crystal & space group & case & functional & net magnetic moment μ [μB per atom] & measured \\
\hline
O32PPt8ReS6 & No. 3 & - & r²SCAN & 0.00 & - \\
IrSe3Y & No. 62 & - & HSE06+D3 & 0.00 & - \\
SnV3C2Ge2 & Pmm2 & - & r²SCAN & 0.35 & - \\
B2O6Sr3 & No. 167 & - & HSE & 0.00 & - \\
SbSc2Se & No. 55 & - & r²SCAN & 0.00 & - \\
FePd & No. 141 & -0.5% biaxial strain in the (001) plane & OFR2 & 1.66 & unstrained FePd (alloy, Fm-3m): saturation moment per atom = 1.685 μB (magnetic induction) \\
NpSc3Te8Tl4 & No. 166 & - & r2SCAN+rVV10 & 0.00 & - \\
Fe6CoGa & P4/mmm & - & r²SCAN & 2.22 & - \\
Mg3C4H4I6 & P-3 & - & r²SCAN & 0.00 & - \\
O5SiSn3 & No. 5 & - & r2SCAN+rVV10 & 0.00 & - \\
Ga2LaMg5 & No. 71 & - & r2SCAN+rVV10 & 0.00 & - \\
LiS2Sb & No. 164 & - & r2SCAN+rVV10 & 0.00 & - \\
TlMnPuSe3 & Cmcm & - & r2SCAN+rVV10 & 0.00 & - \\
SrMo2O5 & Cccm & - & r²SCAN & 0.00 & - \\
Ba2NiO6Pt & No. 225 & - & GGA-PBEsol & 0.40 & - \\
F8SnTc2 & No. 12 & - & r2SCAN+rVV10 & 0.00 & - \\
Bi2Pu & No. 63 & - & r2SCAN+rVV10 & 0.00 & - \\
CrF8H2K2 & No. 14 & - & r2SCAN+U & 0.15 & - \\
ScCl & R-3m & - & r2SCAN+rVV10 & 0.42 & - \\
As4BaFe6O20 & No. 6 & - & r2SCAN+U & 0.00 & - \\
As4Ca3Co3O16 & No. 14 & - & r2SCAN+U & 0.00 & - \\
Co4Ge3La2Sb & No. 99 & - & r²SCAN & 0.00 & - \\
beta-As2Te3 & R-3m & - & r2SCAN+D4 & 0.00 & - \\
Fe2LaSi & No. 160 & - & r²SCAN & 0.93 & - \\
EuYTl2 & P4/mmm & - & r²SCAN & 1.77 & - \\
Co3CuPt4(110) slab & No. 123 & 7.6 Å film & r²SCAN & 0.96 & - \\
VPd5Au2 & I4/mmm & (100) surface, 5.9 Å film & r²SCAN & 0.15 & - \\
Ba8Ga2Ge & C2/m & - & r²SCAN & 0.17 & - \\
O6RhScSr3 & No. 167 & - & r2SCAN+rVV10 & 0.00 & - \\
FeIn2Li3O6 & No. 70 & - & HSE & 0.00 & - \\
Gd3OZr & No. 221 & - & r²SCAN & 0.00 & - \\
Ca2Cu2Si2Sr & No. 166 & - & r²SCAN & 0.05 & - \\